First-principles data

Ti2Ga (space group P63/mmc, no. 194); revPBE+D3; formation energy from the elements: -0.5 eV/atom [experiment: formation enthalpy = -117 kJ/mol (by high-temperature direct synthesis calorimetry)]
LaZnSi (space group I-4m2, no. 119); r²SCAN; formation energy from the elements: -0.7 eV/atom
In2SnTe (space group I-42d, no. 122), at 600 kelvin; r²SCAN+rVV10; κL ∥ a (within one 100 nm grain): 1.1 W m⁻¹ K⁻¹; lattice thermal conductivity along the b axis within a single 100 nm grain: 1.1 W m⁻¹ K⁻¹; κL along c in a single 100 nm grain: 1.0 W m⁻¹ K⁻¹
Sc4RuSb (space group P21/m, no. 11); r²SCAN; calculated fundamental gap including spin–orbit effects: 0.00 eV
CsAcS2 (space group R-3m, no. 166), (11-20) slab, slab thickness = 11.1 Å; r²SCAN; calculated band-gap energy: 2.6 eV
Sc3P (space group Cmcm), (130) surface; GGA-PBEsol; electron work function: 3.5 eV
Na2BeB2O5 (space group C2/c, no. 15), cerium substituting for sodium (Ce_Na); r²SCAN with HSE06 band edges; unpaired-spin count for q = +3: 0.00; unpaired-spin count for q = +2: 1; unpaired-spin count for q = +1: 2; unpaired-spin count for q = 0: 1; unpaired-spin count for q = -1: 2; unpaired-spin count for q = -2: 1
Ir2PtNi (space group Pmmm, no. 47); vdW-DF-C09; density of states N(E) averaged over approximately EF ± 0.2 eV: 1.290 states/eV per atom; average band velocity magnitude at EF: 3.021 10⁵ m/s
ScRh4Zn8 (space group I4/mmm, no. 139); r²SCAN; number of electrons in occupied 3d states per Sc atom: 1.9; scandium 3d band centre (filled states only, Fermi level at zero): -2.20 eV; number of electrons in occupied 4d states per Rh atom: 8.8; rhodium 4d band centre (filled states only, Fermi level at zero): -2.51 eV; number of electrons in occupied 3d states per Zn atom: 10; zinc 3d band centre (filled states only, Fermi level at zero): -7.38 eV
SrRh3Si7 (space group R-3c, no. 167); r²SCAN; bare conduction-electron plasma energy Ep: 2.49 eV; smallest principal Drude plasma energy ħω_p: 2.26 eV; lowest plasmon energy: 17.81 eV; solar energy absorption of an opaque layer: 52 %; luminous transmittance T_lum for a 10 nm thin film: 25 %; energy width ΔE of the hyperbolic window: 0.00 eV
BaMg2Ge2 (space group I4/mmm, no. 139), hole transport; r²SCAN + SOC (remark: The undoped crystal's own electrons and holes change the coefficient by 10 μV/K or more up to 10²⁰ per cm³ at 300 K, up to 10²¹ at 600 K and up to 10²¹ at 900 K, and the second set's often at heavier doping and lower temperature too. Those values, of which some even have their sign reversed, hang on the overlap, and on giving electrons and holes the same relaxation time. r2SCAN can close a real gap. HSE06 gives these bands no gap); Seebeck coefficient S at T = 900 K and doping concentration 1e+18 cm⁻³: -26 μV K⁻¹; Seebeck coefficient S at T = 900 K and doping concentration 1e+19 cm⁻³: -26 μV K⁻¹; Seebeck coefficient S at T = 900 K and doping concentration 1e+20 cm⁻³: -21 μV K⁻¹; Seebeck coefficient S at T = 900 K and doping concentration 1e+21 cm⁻³: 21 μV K⁻¹
CrV3S8 (space group P-6m2, no. 187); r²SCAN+rVV10; DOS at EF: 0.11 per eV per atom
ABW-type CsAlSiO4; r²SCAN; maximum polar LO phonon wavenumber: 1162 cm-1
Rb2CuCdF6 (space group P4/mmm); r²SCAN; energy above the hull (EAH): 25 meV per atom; crystal binding energy relative to isolated atoms: 3.69 eV/atom; mass per unit volume: 4.99 g cm⁻³
Ti2NbRu3 (space group P4/mmm, no. 123); r²SCAN; real part of the dielectric function at 633 nm: 19; dielectric loss factor ε″ at 633 nm wavelength: 30
Sr2MnGe2OS6 (space group P-421m, no. 113), chlorine substituting for oxygen (Cl_O), sublattice concentration 1/4; HSE06 (remark: not the ground state); ΔE_sub: 3.8 eV